Simulation summary

r2SCAN+rVV10 shifted to the HSE06 gap predicts that TlHgRuCl₆ [C2] has a n∞ of 2.20, an ion-clamped dielectric constant of 4.86, a n(589 nm) of 1.92, a long-wavelength Δn of 0.221, a refractive-index anisotropy at 589 nm of 0.274 and a photon energy at which the direct absorption coefficient reaches 1 μm⁻¹ of 1.64 eV.

r2SCAN+U shifted to the HSE06 gap gives Y₂MnF₈ [C2/m] a n∞ of 1.57, an ion-clamped dielectric constant of 2.48, a n(589 nm) of 1.58, a long-wavelength Δn of 0.034, a refractive-index anisotropy at 589 nm of 0.035 and an Abbe value of 89.

When LiBr (Fm-3m) is measured, the refractive index is 1.784 (at 589 nm, 298 K) and the electronic permittivity is 3.17. r2SCAN shifted to the HSE06 gap gives wurtzite lithium bromide [P6₃mc] a n∞ of 1.66, an ion-clamped dielectric constant of 2.75, a n(589 nm) of 1.68, a long-wavelength Δn of 0.005, a refractive-index anisotropy at 589 nm of 0.006 and an Abbe value of 40.

r2SCAN+rVV10 shifted to the HSE06 gap gives N₂BrCl [C2/c] a n∞ of 1.85, an ion-clamped dielectric constant of 3.41, a n(589 nm) of 1.93, a long-wavelength Δn of 0.709, a refractive-index anisotropy at 589 nm of 0.838 and an Abbe value of 14.

r2SCAN shifted to the HSE06 gap predicts that Cs2NaRuOF5 [I4mm] has a n∞ of 1.65, an ion-clamped dielectric constant of 2.71, a n(589 nm) of 1.67, a long-wavelength Δn of 0.145, a refractive-index anisotropy at 589 nm of 0.164 and an Abbe value of 41.

r2SCAN+U+rVV10 shifted to the HSE06 gap predicts that CrSb₂F₁₂ [P1̄] has a n∞ of 1.52, an ion-clamped dielectric constant of 2.31, a n(589 nm) of 1.55, a long-wavelength Δn of 0.061, a refractive-index anisotropy at 589 nm of 0.101 and a photon energy at which the direct absorption coefficient reaches 1 μm⁻¹ of 2.86 eV.

r2SCAN+rVV10 shifted to the HSE06 gap gives C₁₄H₁₆F₂O₂ [P1̄] a n∞ of 1.66, an ion-clamped dielectric constant of 2.76, a n(589 nm) of 1.69, a long-wavelength Δn of 0.209, a refractive-index anisotropy at 589 nm of 0.234 and an Abbe value of 35.

r2SCAN shifted to the HSE06 gap gives Li₂GeSiSe₄ [Pmn2₁] a n∞ of 2.66, an ion-clamped dielectric constant of 7.09, a n(589 nm) of 3.23, a long-wavelength Δn of 0.687, a refractive-index anisotropy at 589 nm of 1.599 and a photon energy at which the direct absorption coefficient reaches 1 μm⁻¹ of 2.34 eV.

r2SCAN shifted to the HSE06 gap predicts that yttrium orthoscandate [Ibca] has a n∞ of 1.94, an ion-clamped dielectric constant of 3.76, a n(589 nm) of 1.97, a long-wavelength Δn of 0.012, a refractive-index anisotropy at 589 nm of 0.013 and an Abbe value of 40.

r2SCAN+U shifted to the HSE06 gap gives RbCdMoF₆ [Imma] a n∞ of 1.49, an ion-clamped dielectric constant of 2.23, a n(589 nm) of 1.51, a long-wavelength Δn of 0.011, a refractive-index anisotropy at 589 nm of 0.011 and an Abbe value of 53.

r2SCAN shifted to the HSE06 gap gives scandium orthoniobate [I4₁/a] a n∞ of 2.21, an ion-clamped dielectric constant of 4.90, a n(589 nm) of 2.27, a long-wavelength Δn of 0.130, a refractive-index anisotropy at 589 nm of 0.142 and an Abbe value of 32.

r2SCAN+rVV10 shifted to the HSE06 gap gives RbAgBrCl [Cmcm] a n∞ of 1.84, an ion-clamped dielectric constant of 3.38, a n(589 nm) of 1.88, a long-wavelength Δn of 0.090, a refractive-index anisotropy at 589 nm of 0.106 and an Abbe value of 28.